Computed values

With r²SCAN, we obtain for BaAl2O(BO3)2 in R32 an average linear coefficient of thermal expansion (CTE) at 100 K of -3.6 10⁻⁶/K, an average linear coefficient of thermal expansion (CTE) at 200 K of -2.9 10⁻⁶/K, an average linear coefficient of thermal expansion (CTE) at 300 K of -2.1 10⁻⁶/K, an average linear coefficient of thermal expansion (CTE) at 400 K of -1.6 10⁻⁶/K, an average linear coefficient of thermal expansion (CTE) at 500 K of -1.2 10⁻⁶/K and an average linear coefficient of thermal expansion (CTE) at 700 K of -0.7 10⁻⁶/K.

With r²SCAN, we obtain for Fe$_2$Ni$_5$Pt$_4$ in C2/m, #12 a magnetic moment on the iron atom of 3.28 μB.

Calculations on HfZr$_{14}$Ta in Amm2, #38 with r²SCAN yield a resistivity–mean free path product along the worst axis of 27.5 ×10⁻¹⁶ Ω m².

Calculations on Au$_2$CuSn$_4$ in C2/m, #12 (biaxially strained by +3% in the (010) plane) with r²SCAN yield a calculated bandgap energy of 0.00 eV.

Calculations on RbBa$_2$NpO$_5$ in Immm, #71 with r²SCAN yield a formation energy of -2.95 eV per atom.

With r²SCAN+rVV10, we obtain for Cs$_2$GeI$_2$Br$_2$ in I4/mmm, #139 a calculated bandgap energy of 1.38 eV.

Calculations on holes in ordered Mg$_{0.75}$Cd$_{0.125}$Zn$_{0.125}$O in P4/mmm, #123 with r²SCAN + SOC yield a maximum PF/τ at 300 K of 6.9 ×10¹⁰ W/(m K² s), a maximum PF/τ at 600 K of 13 ×10¹⁰ W/(m K² s) and a maximum PF/τ at 900 K of 19 ×10¹⁰ W/(m K² s).

With r²SCAN+rVV10, we obtain for TiAl(101) on TiSi2(001) (C54 structure) an interface spacing of 2.13 Å.

With r²SCAN with HSE06 band edges, we obtain for an Al-on-Ta substitution in B-Ta$_2$O$_5$ in C2/c, #15 (remark: further charges may be stable) a 300 K emission peak width (FWHM) for capture of a CBM electron by the -1 charge state of 0.82 eV.

With r²SCAN+rVV10, we obtain for NaTlGeCl$_4$ in P2$_1$/m, #11 a closest Ge–Cl contact distance of 2.32 Å, a closest Na–Cl contact distance of 2.71 Å and a closest Tl–Cl contact distance of 2.79 Å.

Calculations on PtS$_2$ in P6$_3$mc, #186 with r²SCAN+D3(BJ) yield a volume of 19.2 A^3/atom. In the lab, PtS2 (P-3m1) shows a volume of 18.26 Å³/atom (diffraction).

With r²SCAN+U, we obtain for mullite-type BiMn$_2$O$_5$ (temperature: 600 K) a lattice thermal conductivity (κ$_l$) along [100] of 2.3 W/m·K, a phonon thermal conductivity along b of 3.1 W/m·K and a κ$_{lat}$ (c axis) of 3.1 W/m·K.

With r²SCAN+rVV10 with HSE06 band edges, we obtain for a Li-on-Mg substitution in ordered Mg$_{0.75}$Zn$_{0.25}$Te in P$\bar{4}$3m, #215 (remark: further charges may be stable) a no. of unpaired e⁻ (charge 0) of 1 and a no. of unpaired e⁻ (charge -1) of 0.00.

With r²SCAN + SOC, we obtain for Ni$_4$Pt$_5$ in I4/mmm, #139 a spin contribution to the magnetization of 0.45 T.

Calculations on Mg$_3$Pd$_3$Al in R$\bar{3}$m, #166 with r²SCAN yield a free-carrier plasma energy without interband screening of 5.56 eV, a lowest principal unscreened plasma frequency of 5.39 eV, a first (lowest) plasmon energy of 13.60 eV, a negative of the ratio of the real to the imaginary part of the permittivity at 633 nm of 2.1, a solar absorptance of an opaque sample of 25 % and a visible light transmission (VLT) through a 10 nm film of 50 %.

With strained cells' stresses (r²SCAN+rVV10), we obtain for In4Se3 in Pnnm (temperature: 600, bands: hse06, carriers: electrons, doping: 19) a longitudinal modulus C$_L$ as entered in AMSET of 58 GPa.

Calculations on electrons in Ag$_4$Bi$_3$InS$_8$ in R$\bar{3}$m, #166 with HSE06 + SOC yield a Seebeck coefficient S at T = 900 K and doping concentration 1e+18 cm⁻³ of 21 uV/K, a Seebeck coefficient S at T = 900 K and doping concentration 1e+19 cm⁻³ of -12 uV/K and a Seebeck coefficient S at T = 900 K and doping concentration 1e+20 cm⁻³ of -83 uV/K.

Calculations on MgPd$_4$Pt$_4$ in I4/mmm, #139 with r²SCAN yield an electric field gradient (EFG) V$_{zz}$ at magnesium nuclei of 0.22 ×10²¹ V/m², an asymmetry parameter of the electric field gradient at Mg of 0.00, a modulus of the magnesium nuclear quadrupole coupling e²Qq/h of 1.04 MHz, a highest-frequency Mg NQR line of 0.311 MHz and an electric field gradient (EFG) V$_{zz}$ at palladium nuclei of 1.39 ×10²¹ V/m².

Calculations on Au$_5$Ni in P4/mmm, #123 (at the lattice parameters of Pt$_5$Ni) with HISS yield a calculated bandgap energy of 0.00 eV.

With r²SCAN + SOC, we obtain for electrons in YAl$_3$O$_6$ in C2/c, #15 a Seebeck coefficient S at T = 300 K and doping concentration 1e+18 cm⁻³ of -408 uV/K, a Seebeck coefficient S at T = 300 K and doping concentration 1e+19 cm⁻³ of -217 uV/K and a Seebeck coefficient S at T = 300 K and doping concentration 1e+20 cm⁻³ of -71 uV/K.

Calculations on NaInSe$_2$ in R$\bar{3}$m, #166 (geometry: r2SCAN) with CAM-B3LYP yield a calculated bandgap energy of 4.27 eV.

Calculations on a Te interstitial in Bi$_2$Te$_2$O$_5$(TeO$_3$)$_2$ in P2$_1$/c, #14 with HSE06 yield a (0/+4) charge transition level above the VBM of 2.17 eV, a (0/+4) charge transition level below the CBM of 1.90 eV, a (-1/0) charge transition level above the VBM of 2.53 eV, a (-1/0) charge transition level below the CBM of 1.54 eV, a (-2/-1) charge transition level above the VBM of 2.57 eV and a (-2/-1) charge transition level below the CBM of 1.49 eV.

With r²SCAN+U, we obtain for CsFe$_3$Ti$_3$F$_{22}$ in P1, #1 a ρ of 2.42 g/cc and a formation energy ΔE$_{cp}$ relative to the most competing phases of 30 meV per atom.

Calculations on Lu$_5$C in R$\bar{3}$m, #166 (at the lattice parameters of Sc$_5$C) with PET-OMAD-S (machine-learned potential) yield a lowest optical-branch frequency at the BZ center (negative for an imaginary mode) of 26.86 1/cm.